* clinopyroxene magnesium metagermanate(010) surface (C2/c, no. 15), outermost layer 2 O, subsurface Mg, from the bulk band edges: HSE06 hybrid DFT surface ionization energy 7.91 eV
* cubic AgCu7 (Fm-3m, no. 225): MACE-MPA-0 (machine-learned potential) shear modulus (Hill average) 44.99 GPa, Young's modulus (Hill average) 120.5 GPa, elastic constant C11 154.2 GPa, elastic constant C12 109.7 GPa, elastic constant C44 71.91 GPa, Poisson's ratio (Hill average) 0.339
* Ba2SrAlO (P4/mmm): r2SCAN+rVV10 field gradient Vzz (O) -0.34 ×10²¹ V/m², field gradient's asymmetry (O) 0.00, quadrupole coupling size (O) 0.209 MHz, highest NQR line (O) 0.063 MHz
* tetragonal KMnAs (P4/nmm, no. 129): HSE06 hybrid DFT theoretical band gap 1.87 eV
* YCr2SiC (Cmcm): r2SCAN meta-GGA formation energy -0.42 eV per atom
* orthorhombic Cu2SiO3 (Imm2, no. 44): r2SCAN shifted to the HSE06 gap theoretical onset above band gap 0.24 eV, onset of direct absorption at 10 per μm 4.42 eV, direct absorption at 589 nm 0.00 per μm, efficiency of an ideal solar cell 0.5 μm thick by direct absorption 8.2 %
* rhombohedral Sb2TeSe2(0001)/cubic InAs(111)A: r2SCAN+rVV10 work of separation 0.42 J/m², shortest distance across 3.13 Å
* orthorhombic LaYIr2Al (Imm2, no. 44): r2SCAN meta-GGA electrons per atom (filled shells, Ir 5d) 8.1, band centre from the Fermi level (filled shells, Ir 5d) -2.74 eV, electrons per atom (filled shells, Al 3p) 2.1, band centre from the Fermi level (filled shells, Al 3p) -3.29 eV
* gamma-magnesium orthogermanate: r2SCAN+D3(BJ) volume 9.9 Å³ per atom [measured: volume = 10.01 Å³/atom (diffraction)]
* hexagonal TaSi2(10-10) contact on trigonal AgScSe2(10-10): r2SCAN+rVV10 with HSE06 band edges (remark: this method failed a lab check: a barrier's change between two metals on one substrate) electron barrier 0.74 eV, hole barrier 0.61 eV
* VPt2Al4 (R-3m): r2SCAN meta-GGA volume 15.4 Å³ per atom
* tetragonal SrRuSn3(100) surface (I4mm, no. 107), 4.8 Å film: r2SCAN meta-GGA surface energy 0.79 J/m²
* rhombohedral FePb3SeTe3 (R3m, no. 160): SevenNet-l3i5 (machine-learned potential) (remark: not the ground state) lowest optical phonon at the zone centre (negative if imaginary) 12.63 cm⁻¹
* VPb2Br6 (C2/m), on the lattice of VPb2I6: r2SCAN+rVV10 (remark: without LO-TO splitting) highest zone-center phonon frequency 233 cm⁻¹
* rhombohedral ordered Na0.5Li2.5Sn2 (R3m, no. 160): r2SCAN meta-GGA interband ε2 (3 eV) 21, interband ε2 (5 eV) 4.6
* ilmenite nickel(II) titanate (R-3, no. 148): r2SCAN+U with the gap of HSE06, with independent particles film's extinction coefficient k at 193 nm 0.98, film's refractive index n at 193 nm 2.40
* V5W7 (C2/m): r2SCAN meta-GGA plasma frequency 6.42 eV, rms Fermi velocity 6.15 ×10⁵ m/s, resistivity times mean free path 7.96 ×10⁻¹⁶ Ω m², lowest plasma frequency 6.03 eV, highest plasma frequency 6.86 eV, resistivity times mean free path along best axis 6.85 ×10⁻¹⁶ Ω m²
* monoclinic ordered Ba0.5Sr0.5As3 (Cm, no. 8): r2SCAN+rVV10 interband ε2 (3 eV) 13, interband ε2 (5 eV) 10
* hexagonal Cr47C48Sb (P-62m, no. 189): r2SCAN meta-GGA density 6.56 g/cm³, energy above competing phases 156 meV/atom, cohesive energy 5.39 eV/atom, states at Fermi level 0.32 per eV per atom
* Sr2TeBr2 (R-3m): rev-vdW-DF2 elastic constant C13 10.38 GPa, elastic constant C33 18.84 GPa, elastic constant C44 8.10 GPa, Poisson's ratio (Hill average) 0.264
* 6H-BaTcO3: r2SCAN meta-GGA (remark: without LO-TO splitting) highest zone-center phonon frequency 739 cm⁻¹
* tetragonal La5Mg4Al4 (I4/m, no. 87): r2SCAN meta-GGA mean Bader charge (La) 0.99 e, mean Bader charge (Mg) 1.15 e, mean Bader charge (Al) -2.39 e
* trigonal TlCaVCl6 (P312, no. 149): r2SCAN+U+rVV10 field gradient Vzz (Tl) -4.16 ×10²¹ V/m², field gradient's asymmetry (Tl) 0.00, field gradient Vzz (Ca) 1.29 ×10²¹ V/m², field gradient's asymmetry (Ca) 0.00, quadrupole coupling size (Ca) 1.27 MHz, highest NQR line (Ca) 0.272 MHz
* monoclinic CaSO4·2H2O (C2/c, no. 15), hole carriers: r2SCAN+SOC (remark: The holes are so heavy that they may hop rather than move in bands, which the calculation assumes) Seebeck coefficient at 600 K (doping 1e+18 per cm³) 886 μV/K, Seebeck coefficient at 600 K (doping 1e+19 per cm³) 688 μV/K, Seebeck coefficient at 600 K (doping 1e+20 per cm³) 489 μV/K, Seebeck coefficient at 600 K (doping 1e+21 per cm³) 292 μV/K
* tetragonal Rh4AgGa5 (P4/mmm, no. 123): r2SCAN meta-GGA interband ε2 (3 eV) 11, interband ε2 (5 eV) 6.5
* tetragonal ZrNb2Al2 (P4/mbm, no. 127): r2SCAN meta-GGA permittivity at 633 nm (ε1) 6.9, permittivity at 633 nm (ε2) 18
* cubic MgScIrCu (F-43m, no. 216): MACE-MPA-0 (machine-learned potential) lowest optical phonon at the zone centre (negative if imaginary) 96.13 cm⁻¹
* michenerite (BiPdTe): r2SCAN+rVV10 states at the Fermi level per eV per atom of its element (Bi 6s) 0.067, states at the Fermi level per eV per atom of its element (Bi 6p) 0.32, states at the Fermi level per eV per atom of its element (Pd 4d) 0.36, states at the Fermi level per eV per atom of its element (Te 5s) 0.033, states at the Fermi level per eV per atom of its element (Te 5p) 0.53
* Zr2Zn2In (Cmmm): r2SCAN meta-GGA permittivity at 633 nm (ε1) 2.7, permittivity at 633 nm (ε2) 20
* rhombohedral Ga4BAs4Sb(11-20) surface (R3m, no. 160), 3.9 Å film: DFT (PBEsol) theoretical smallest direct gap 1.534 eV
* rhombohedral Ru3Ir2Ni2 (R-3m, no. 166), +1% biaxial strain in the (10-10) plane: r2SCAN meta-GGA volume 13.2 Å³ per atom
* MgNiMoO(PO4)2 (Pnma): r2SCAN+U field gradient Vzz (Mg) 0.82 ×10²¹ V/m², field gradient's asymmetry (Mg) 0.36, quadrupole coupling size (Mg) 3.95 MHz, highest NQR line (Mg) 1.16 MHz, field gradient Vzz (Ni) 1.00 ×10²¹ V/m², field gradient's asymmetry (Ni) 0.29